{"formula": "BaAl2Ge2", "sg": "Pnma", "xc": "r2SCAN + SOC", "remark": "The undoped crystal's own electrons and holes change the coefficient by 10 μV/K or more up to 10²⁰ per cm³ at 300 K, up to 10²⁰ at 600 K and up to 10²⁰ at 900 K, and the second set's often at heavier doping and lower temperature too. Those values, of which some even have their sign reversed, hang on the overlap, and on giving electrons and holes the same relaxation time. r2SCAN can close a real gap. HSE06 gives these bands no gap", "thermopower S (undoped, c direction, 300 K) [μV K⁻¹]": 32, "thermopower S (undoped, c direction, 600 K) [μV K⁻¹]": 42, "thermopower S (undoped, c direction, 900 K) [μV K⁻¹]": 48}
{"formula": "SbPoCl", "sg": "P63mc", "xc": "r2SCAN + SOC", "E_g (r2SCAN+SOC) [eV]": 0.09}
{"formula": "Hf1 Se6 Sn2", "sg": "P3̄1m", "case": "2D sheet, 2-layer stack", "xc": "HSE06+D3", "remark": "doubtful: two programs disagree under rev-vdW-DF2", "cleavage energy [J m-2]": 0.22}
{"formula": "B1 Mg3 N3", "sg": "P6₃/mmc", "xc": "a hybrid's calculation of manganese's light (HSE06 ΔSCF on r2SCAN+U's structure, scaled to measurement)", "photon energy of Mn(II) emission [eV]": 2.064}
{"formula": "Hf₂Si₂N₂O₅ glass", "case": "Cᵢ defect", "xc": "hybrid DFT (HSE06)", "remark": "this method failed its lab check in oxides; a learned potential made the glass; often metastable", "σ of ε(-2/-3) − E_VBM over sites [eV]": 0.50, "σ of ε(+1/-1) − E_VBM over sites [eV]": 0.28}
{"formula": "SrNi12Si6", "sg": "R-3m", "xc": "DFT (r2SCAN)", "resistivity × MFP, worst axis [×10⁻¹⁶ Ω m²]": 19.3}
{"formula": "Sn1 Te2", "sg": "Pa3̄", "case": "initially in the pyrite phase", "xc": "r2SCAN+rVV10", "atomic volume [Å³/atom]": 35.7}
{"formula": "rock-salt TiC", "sg": "Fm3̄m", "xc": "DFT (r2SCAN)", "energy above the convex hull of competing phases [meV/atom]": -48, "total DOS at the Fermi energy [per eV per atom]": 0.12}